DFT (r2SCAN) predicts that CaLa$_{2}$Zn (No. 123) has a unit-cell parameter a of 3.872 Å and a unit-cell parameter c of 9.087 Å.

hybrid DFT (HSE06) gives YB$_{4}$ (No. 127) a unit-cell parameter a of 7.085 Å and a unit-cell parameter c of 4.000 Å. In the lab, it shows a = 7.11, c = 4.02 Å (diffraction).

HSE06+D3 gives ZrSe2 (R-3m) (+1.5% biaxial strain in the (0001) plane) a unit-cell parameter a of 3.833 Å, a unit-cell parameter c of 19.32 Å, a density of 5.050 g/cm³, a mean NN distance of 2.695 Å, a shortest bond length from Zr to its first coordination sphere of 2.695 Å and a longest center-to-vertex distance in the Zr coordination polyhedron of 2.695 Å. When unstrained ZrSe2 (hexagonal, P-3m1) is measured, the density is 5.48 g/cm³.

DFT (r2SCAN) gives Au-site Ag (8-fold site) in Ba$_{3}$LaAu$_{4}$ (No. 123) (substitution level 1/16) a unit-cell parameter a of 3.930 Å, a unit-cell parameter c of 15.81 Å, a ⟨d⟩ from the doped site to its 8 NNs of 3.467 Å and a per-atom volume change ΔV/V$_{0}$ of 0.310 %.

DFT (r2SCAN) gives RuB (No. 187) a unit-cell parameter a of 2.857 Å, a unit-cell parameter c of 2.845 Å, a density of 9.242 g/cm³ and a mean NN distance of 2.178 Å. Measurements on it find a = 2.852, c = 2.855 Å (WC type).

DFT (r2SCAN) gives Ba4Li3AgP4 (Imm2) a unit-cell parameter a of 4.510 Å, a length of lattice vector b of 17.57 Å, a unit-cell parameter c of 7.808 Å, a density of 4.303 g/cm³ and a mean NN distance of 2.861 Å.

DFT (r2SCAN) gives WIr (No. 123) a unit-cell parameter a of 2.766 Å, a unit-cell parameter c of 3.911 Å, a density of 20.87 g/cm³ and a mean NN distance of 2.766 Å.

DFT (r2SCAN) predicts that WPt$_{9}$Cu$_{2}$ (No. 123) has a unit-cell parameter a of 3.899 Å and a unit-cell parameter c of 11.61 Å.

DFT (r2SCAN) gives InAlAsSb (No. 25) (under biaxial strain of -3.6% in the (100) plane) a unit-cell parameter a of 4.419 Å, a length of lattice vector b of 4.196 Å, a unit-cell parameter c of 5.915 Å, a density of 5.126 g/cm³, a mean NN distance of 2.555 Å and a shortest bond length from As to its first coordination sphere of 2.507 Å.

DFT (r2SCAN) gives AgTlTe$_{2}$ (No. 12) a unit-cell parameter a of 7.475 Å, a length of lattice vector b of 4.310 Å, a unit-cell parameter c of 7.477 Å, a density of 8.300 g/cm³, a mean NN distance of 2.989 Å and an average distance between Te and its 6 nearest neighbours of 3.056 Å.

DFT (r2SCAN) predicts that TaWMo$_{6}$ (No. 123) has a unit-cell parameter a of 4.482 Å and a unit-cell parameter c of 6.335 Å.

DFT (PBEsol) gives Sc$_{3}$TiNi$_{2}$ (No. 123) a unit-cell parameter a of 3.137 Å, a unit-cell parameter c of 10.19 Å, a density of 4.969 g/cm³, a mean NN distance of 2.746 Å and an average distance between Ni and its 13 nearest neighbours of 2.857 Å.

DFT (r2SCAN) gives S-site Te in Cs$_{4}$SSe (No. 166) (substitution level 1/4) a unit-cell parameter a of 5.943 Å, a unit-cell parameter c of 29.09 Å, a ⟨d⟩ from the doped site to its 8 NNs of 3.776 Å and a per-atom volume change ΔV/V$_{0}$ of 3.712 %.

RPBE gives NaBO$_{2}$ (No. 167) a unit-cell parameter a of 12.131 Å and a unit-cell parameter c of 6.908 Å. Measurements on NaBO2 (R-3c) find a = 11.925, c = 6.439 Å (X-ray diffraction).

hybrid DFT (HSE06) gives AlB$_{2}$N$_{3}$ (No. 115) a unit-cell parameter a of 2.699 Å, a unit-cell parameter c of 11.84 Å, a density of 3.489 g/cm³, a mean NN distance of 1.657 Å, a shortest bond length from N to its first coordination sphere of 1.605 Å and a longest center-to-vertex distance in the N coordination polyhedron of 1.808 Å.

DFT (r2SCAN) predicts that wurtzite BeS (P63mc) has a unit-cell parameter a of 3.434 Å, a unit-cell parameter c of 5.661 Å, a density of 2.359 g/cm³, a mean NN distance of 2.107 Å and a minimum nearest-neighbour distance for Be of 2.107 Å. Experiment gives BeS (cubic, F-43m) a density of 2.36 g/cm³ (298 K).

DFT (r2SCAN) gives W-site vanadium in WCr (No. 221) (6.25% V substitution) a unit-cell parameter a of 3.005 Å, a ⟨d⟩ from the doped site to its 8 NNs of 2.588 Å and a per-atom volume change ΔV/V$_{0}$ of -0.589 %.

DFT (r2SCAN) gives FeNi$_{4}$ (No. 71) a unit-cell parameter a of 2.477 Å, a length of lattice vector b of 3.501 Å, a unit-cell parameter c of 12.43 Å, a density of 8.953 g/cm³, a mean NN distance of 2.456 Å and a shortest bond length from Ni to its first coordination sphere of 2.451 Å. As measured, Fe0.2Ni0.8 (alloy, fcc, Fm-3m) has a density of 8.65 g/cm³ (298 K).

hybrid DFT (HSE06) gives chalcopyrite CdGeP$_{2}$ (No. 122) (under biaxial strain of -3% in the (110) plane) a unit-cell parameter a of 5.744 Å, a unit-cell parameter c of 10.52 Å, a density of 4.736 g/cm³, a mean NN distance of 2.354 Å, a shortest bond length from Ge to its first coordination sphere of 2.299 Å and a longest center-to-vertex distance in the Ge coordination polyhedron of 2.320 Å. Measurements on unstrained CdGeP2 (chalcopyrite, I-42d) find a = 5.741, c = 10.775 Å (298 K) and a density of 4.48 g/cm³.

DFT (PBEsol) predicts that Cl-site Br in EuFCl (No. 129) (substitution level 1/8) has a unit-cell parameter a of 4.034 Å, a unit-cell parameter c of 6.954 Å, a ⟨d⟩ from the doped site to its 13 NNs of 3.245 Å and a per-atom volume change ΔV/V$_{0}$ of 1.343 %.

DFT (r2SCAN) gives Sr2Ti2Sb2OF2 (I4/mmm) (+2.25% biaxial strain in the (001) plane) a unit-cell parameter a of 4.191 Å, a unit-cell parameter c of 20.56 Å, a density of 5.229 g/cm³, a mean NN distance of 2.448 Å, a shortest bond length from Sr to its first coordination sphere of 2.495 Å and a longest center-to-vertex distance in the Sr coordination polyhedron of 2.495 Å. As measured, unstrained Sr2Ti2Sb2OF2 (I4/mmm) has a = 4.109 Å.

DFT (r2SCAN) predicts that Si-site Ge in Ir$_{3}$Si (No. 140) (12.5% Ge substitution) has a unit-cell parameter a of 5.249 Å, a unit-cell parameter c of 8.005 Å, a ⟨d⟩ from the doped site to its 8 NNs of 2.557 Å and a per-atom volume change ΔV/V$_{0}$ of 0.521 %.

DFT (r2SCAN) gives LaRhNiSnSb (No. 129) a unit-cell parameter a of 4.429 Å, a unit-cell parameter c of 10.53 Å, a density of 8.695 g/cm³, a mean NN distance of 2.708 Å and a shortest interatomic contact of 2.483 Å.

hybrid DFT (HSE06) predicts that Bi$_{2}$S$_{3}$ (No. 159) has a unit-cell parameter a of 9.309 Å, a unit-cell parameter c of 7.130 Å, a density of 6.381 g/cm³, a mean NN distance of 2.550 Å, a shortest bond length from S to its first coordination sphere of 2.522 Å and a longest center-to-vertex distance in the S coordination polyhedron of 2.921 Å. As measured, Bi2S3 (bismuthinite, Pnma) has a density of 6.78 g/cm³.

DFT (r2SCAN) gives vanadium-site W (site 1 of 4) in CaV$_{4}$O$_{10}$ (No. 6) (substitution level 1/8) a unit-cell parameter a of 4.661 Å, a length of lattice vector b of 3.629 Å, a unit-cell parameter c of 11.43 Å, a ⟨d$_{NN}$⟩ at the dopant site of 1.697 Å and a per-atom volume change ΔV/V$_{0}$ of 0.529 %.

DFT (r2SCAN) gives CdGePBi (No. 24) a unit-cell parameter a of 5.899 Å, a length of lattice vector b of 6.282 Å, a unit-cell parameter c of 12.05 Å, a density of 6.323 g/cm³, a mean NN distance of 2.530 Å and an average distance between Ge and its 2 nearest neighbours of 2.394 Å.

DFT (r2SCAN) predicts that AgZnIn$_{2}$ (No. 38) has a unit-cell parameter a of 4.345 Å, a length of lattice vector b of 3.759 Å, a unit-cell parameter c of 10.20 Å, a density of 8.028 g/cm³ and a mean NN distance of 2.735 Å.

DFT (r2SCAN) gives Bi substituting for Se (site 2 of 3) in beta-Ga2Se3 (Cc) (1 in 30) a unit-cell parameter a of 6.796 Å, a length of lattice vector b of 11.76 Å, a unit-cell parameter c of 6.726 Å, a ⟨d⟩ from the doped site to its 3 NNs of 2.705 Å and a per-atom volume change ΔV/V$_{0}$ of 1.116 %.

DFT (r2SCAN) predicts that Ag-site Li in Ti$_{3}$Ag (No. 129) (substitution level 1/8) has a unit-cell parameter a of 2.889 Å, a unit-cell parameter c of 16.47 Å, a ⟨d⟩ from the doped site to its 12 NNs of 2.917 Å and a per-atom volume change ΔV/V$_{0}$ of -0.267 %.

DFT (r2SCAN) predicts that BaPbRhGe$_{2}$ (No. 42) has a unit-cell parameter a of 6.657 Å, a length of lattice vector b of 6.662 Å, a unit-cell parameter c of 10.73 Å, a density of 8.273 g/cm³, a mean NN distance of 2.746 Å and an average distance between Pb and its 5 nearest neighbours of 2.905 Å.

B3LYP predicts that B27 FeB has a unit-cell parameter a of 5.722 Å, a length of lattice vector b of 2.973 Å and a unit-cell parameter c of 4.261 Å. Measurements on it find a = 5.51, b = 2.95, c = 4.06 Å (powder, room-temperature XRD, on the paper's own axes).

DFT (r2SCAN) predicts that InGa$_{2}$Al$_{3}$N$_{6}$ (No. 38) has a unit-cell parameter a of 4.508 Å, a length of lattice vector b of 3.362 Å, a unit-cell parameter c of 17.64 Å, a density of 5.207 g/cm³ and a mean NN distance of 1.924 Å.